BiAg3Te4 (010) (Pmn2_1, No. 31), thickness t = 15.5 Å by optB86b-vdW (remark: doubtful: it includes the strain energy of another functional's geometry) → surface energy σ 0.28 J m-2
BiBa2O4 (I4/mmm, No. 139) by r²SCAN → principal component of the electric field gradient at the barium site -9.41 ×10²¹ V/m², asymmetry parameter η of the Ba EFG tensor 0.00, magnitude of CQ(Ba) 53.7 MHz, highest ν_NQR(Ba) 26.8 MHz, principal component of the electric field gradient at the bismuth site -11.0 ×10²¹ V/m², asymmetry parameter η of the Bi EFG tensor 0.00
MgBaS2 (Pnma, No. 62) by r2SCAN+rVV10 and r2SCAN → electron Fröhlich parameter αe 2.08, binding energy of the electron polaron 69 meV, conduction-band polaron mass 0.75 m₀, αh 3.32, binding energy of the hole polaron 116 meV, effective longitudinal optical phonon frequency 32 meV
RhAgO2 (P6_3/mmc, No. 194) by HSE06 → theoretical minimum direct band gap 2.46 eV, bandgap calculated with spin–orbit coupling (SOC) 2.11 eV; vs observed: RhAgO2 (R-3m): band gap 1.7 eV (powder, diffuse reflectance)
HfSi/Si(001) interface, with segregated In by r²SCAN → energy per unit interface area 1.79 J m-2
I-42d ZnSnSb2(100) on F-43m AgI(100), fit 2 by r2SCAN+rVV10 with HSE06 band edges (remark: not checked against measurements) → valence band discontinuity ΔEv (positive if higher in ZnSnSb2) 1.62 eV, conduction band discontinuity ΔEc (positive if higher in ZnSnSb2) -0.30 eV
Fe6TaZr2 (P-3m1, No. 164) by r²SCAN → frequency of the highest optical mode at q = 0 neglecting LO–TO splitting 359 cm⁻¹
PtLi (P-6m2, No. 187) by r²SCAN → average volume per atom 13.7 Å³ per atom; vs observed: volume 13.62 Å³/atom (diffraction)
BaSr2Zn2Ge2 (R-3m) by r2SCAN+rVV10 → C_abs/V of a small sphere in water (400–700 nm) 21 μm²/μm³, C_abs/V of a small sphere in water (700–1350 nm) 5.7 μm²/μm³
AgI(110) [F-43m]/HgCdTe2(100) [P-4m2] [zincblende (110)] heterostructure, lattice match 4 by r2SCAN+rVV10 with HSE06 band edges (remark: this method missed its lab check) → valence band discontinuity ΔEv (positive if higher in AgI) -0.28 eV, conduction band discontinuity ΔEc (positive if higher in AgI) 1.57 eV
PtMnTi2 (P4/mmm, No. 123) by PBEsol with spin–orbit coupling → electron-phonon coupling parameter λep 0.52, partial λ of the lowest three phonon branches relative to λ_tot 59 %, critical temperature for superconductivity 1.2 K, anisotropic superconducting transition temperature 1.3 K, McMillan superconducting critical temperature 1.5 K, Allen-Dynes superconducting critical temperature 1.5 K
ordered In0.875Ga0.125P (F-43m, No. 216) by r²SCAN → explicit (electron-phonon) part of the temperature derivative of the energy gap at 300 K -0.25 meV/K, band gap ZPR at fixed lattice parameters -47 meV, fixed-lattice el-ph ΔEg(300 K) including ZPR -101 meV